DFT results

According to HSE06 hybrid DFT, the Sc<sub>Hf</sub>–H<sub>i</sub> pair in baddeleyite-type HfO<sub>2</sub> has a binding energy of the complex for Fermi level in the middle of the gap (energy released on pairing) of 0.50 eV, a binding energy of the complex for Fermi level at the conduction band minimum (energy released on pairing) of -0.13 eV and a binding energy of the complex for neutral pair from neutral constituents (energy released on pairing) of 5.39 eV.
At the r2SCAN meta-GGA level, hexagonal PbPdSm in P-62m, no. 189 shows a density of states at the Fermi level with spin-orbit coupling of 0.39 per eV per atom.
According to B3LYP, YAB (YAl<sub>3</sub>B<sub>4</sub>O<sub>12</sub>) in R32, no. 155 has an elastic tensor component C<sub>33</sub> of 269 GPa, an elastic tensor component C<sub>44</sub> of 72.7 GPa and an elastic tensor component C<sub>66</sub> of 101 GPa. As measured, YAl3B4O12 (R32) has a C33 of 270.9 GPa (295 K, ultrasonic pulse-echo) and a C44 of 74.9 GPa (295 K, ultrasonic pulse-echo).
At the r2SCAN meta-GGA level, monoclinic TaAlEuO<sub>5</sub> in C2/c, no. 15 shows an effective electron mass at 9° to the c direction of 0.53 m_0, a m<sub>e</sub>* (9° from a*) of 2.9 m_0 and an electron m* (∥ b) of 3.5 m_0.
According to r2SCAN meta-GGA, CuAl2S4 in I-42m has an interband ε<sub>2</sub> at 3 eV of 0.46 and an interband ε<sub>2</sub> at 5 eV of 2.6.
According to r2SCAN meta-GGA, tetragonal Rh<sub>5</sub>Sc<sub>3</sub>Si<sub>2</sub> in P4/mbm, no. 127 has an optical absorption per unit volume of a small spherical particle in water between 400 and 700 nm of 16 μm²/μm³ and an optical absorption per unit volume of a small spherical particle in water between 700 and 1350 nm of 5.0 μm²/μm³.
At the r2SCAN meta-GGA level, Zn2Fe3N3 in P63/mmc shows an E<sub>f</sub> of 0.07 eV/atom.
At the a dielectric-dependent hybrid+SOC level, a β-(In<sub>x</sub>Ga<sub>1−x</sub>)<sub>2</sub>O<sub>3</sub> (x = 0.125)/β-(Al<sub>x</sub>Ga<sub>1−x</sub>)<sub>2</sub>O<sub>3</sub> (x = 0.125) heterostructure on β-Al<sub>0.75</sub>In<sub>0.25</sub>GaO<sub>3</sub>(−201) shows a CBM of β-Al<sub>0.25</sub>Ga<sub>1.75</sub>O<sub>3</sub> relative to β-In<sub>0.25</sub>Ga<sub>1.75</sub>O<sub>3</sub> of 0.201 eV, a calculated band gap of β-In<sub>0.25</sub>Ga<sub>1.75</sub>O<sub>3</sub> of 4.87 eV and a calculated band gap of β-Al<sub>0.25</sub>Ga<sub>1.75</sub>O<sub>3</sub> of 5.23 eV.
According to HSE06 hybrid DFT, orthorhombic CdCa<sub>3</sub>O<sub>4</sub> in Cmmm, no. 65 has a N<sub>v</sub>*K* for holes (HSE06) of 5.9, a smallest principal hole effective mass (HSE06) of 1.36 m_0, a HSE06 hole effective mass along the heaviest direction of 1.99 m_0, a smallest HSE06-calculated vertical energy distance from the hole band to the next band near the VB edge of 0.00 eV, an assured N<sub>v</sub>*K* for holes (HSE06) of 5.1 and an assured m*<sub>DOS</sub>,h (HSE06) of 4.34 m_0.
At the r2SCAN meta-GGA level, amorphous ZrO<sub>2</sub> with a CrSi<sub>3</sub> overlayer (remark: a learned potential made the glass) shows a work function of the separated electrode of 4.723 eV and a rigid work of separation of 1.795 J/m².
According to PET-MAD-S 1.6+D3(BJ) (machine-learned potential), orthorhombic Al<sub>3</sub>B<sub>2</sub>As<sub>5</sub> in Imm2, no. 44 ((100) biaxial strain, ε = -3%) has a frequency of the lowest Γ-point optical mode (negative values denote imaginary frequencies) of 82.41 cm^-1.
At the r2SCAN meta-GGA level, tetragonal ZnAgPd<sub>6</sub> in P4/mmm, no. 123 shows a nearest-neighbour Pd–Pd distance of 2.71 Å, a Pd–Zn nearest-neighbor distance of 2.71 Å and a Pd–Ag nearest-neighbor distance of 2.79 Å.